DFT results

pyrite-type PtSb2 (Pa-3, cubic) by PET-OMAD-S (machine-learned potential) => lowest ω_opt(Γ) (< 0 if imaginary) 70.26 1/cm, mean linear expansion coefficient α at room temperature 7.933 ppm/°C, Grüneisen coefficient at a temperature of 300 K 1.435, heat capacity at constant pressure (300 K) 72.75 J/(mol K), entropy at 298.15 K 113.73 J/(mol K) [observed: heat capacity 68.6 J/(mol K) (298.15 K)]
rhombohedral SnSi7 (R3m, rhombohedral) by PBEsol => lowest ω_opt(Γ) (< 0 if imaginary) 59.24 1/cm, mean linear expansion coefficient α at room temperature 2.857 ppm/°C, Grüneisen coefficient at a temperature of 300 K 0.443, heat capacity at constant pressure (300 K) 165.84 J/(mol K), entropy at 298.15 K 179.12 J/(mol K)
tetragonal InGaAl2N4 (P-42m, tetragonal) by PBEsol => lowest ω_opt(Γ) (< 0 if imaginary) 152.8 1/cm, mean linear expansion coefficient α at room temperature 3.494 ppm/°C, Grüneisen coefficient at a temperature of 300 K 0.781, heat capacity at constant pressure (300 K) 137.44 J/(mol K), entropy at 298.15 K 120.48 J/(mol K)
cubic LaPb3 (Pm-3m, cubic) by PBEsol => lowest ω_opt(Γ) (< 0 if imaginary) 58.95 1/cm, mean linear expansion coefficient α at room temperature 17.48 ppm/°C, Grüneisen coefficient at a temperature of 300 K 2.017, heat capacity at constant pressure (300 K) 103.68 J/(mol K), entropy at 298.15 K 216.16 J/(mol K) [observed: linear thermal expansion coefficient 17.7 10⁻⁶/K (298 K, thermal expansion measured between 77 and 900 K)]
alpha′-Ag3In (Pm-3m, cubic), at 7.5 GPa by PBEsol => lowest ω_opt(Γ) (< 0 if imaginary) 115.2 1/cm, mean linear expansion coefficient α at room temperature 13.46 ppm/°C, Grüneisen coefficient at a temperature of 300 K 2.423, heat capacity at constant pressure (300 K) 100.52 J/(mol K), entropy at 298.15 K 163.68 J/(mol K) [observed: Ag3In (alloy, P63/mmc) at ambient pressure: linear thermal expansion coefficient 18.63 10⁻⁶/K (343 to 523 K, thermomechanical analysis)]
tetragonal BAl2P2As (I-4m2, tetragonal) by PET-OMAD-S (machine-learned potential) => lowest ω_opt(Γ) (< 0 if imaginary) 94.46 1/cm, mean linear expansion coefficient α at room temperature 3.971 ppm/°C, Grüneisen coefficient at a temperature of 300 K 0.607, heat capacity at constant pressure (300 K) 120.54 J/(mol K), entropy at 298.15 K 123.60 J/(mol K)
hexagonal-diamond Ge (P63/mmc), at 3 GPa by PBEsol => lowest ω_opt(Γ) (< 0 if imaginary) 45.83 1/cm, mean linear expansion coefficient α at room temperature 4.069 ppm/°C, CTE perpendicular to c at room temperature 3.817 ppm/°C, CTE ∥ c at room temperature 4.574 ppm/°C, Grüneisen coefficient at a temperature of 300 K 0.580, heat capacity at constant pressure (300 K) 22.99 J/(mol K) [observed: Ge (Fd-3m): linear thermal expansion coefficient 5.8 10⁻⁶/K (p-type); Ge (Fd-3m) at ambient pressure: linear thermal expansion coefficient 6.1 10⁻⁶/K (273 to 373 K), Grüneisen parameter 0.8 (thermal Grüneisen parameter), heat capacity 23.4 J/(mol K) (293 K, listed as c_v); Ge (diamond, Fd-3m) at ambient pressure: linear thermal expansion coefficient 5.57 10⁻⁶/K]
In3AlSb4 (P-43m) by PET-OMAD-S (machine-learned potential) => lowest ω_opt(Γ) (< 0 if imaginary) 41.40 1/cm, mean linear expansion coefficient α at room temperature 6.318 ppm/°C, Grüneisen coefficient at a temperature of 300 K 0.681, heat capacity at constant pressure (300 K) 191.60 J/(mol K), entropy at 298.15 K 330.64 J/(mol K)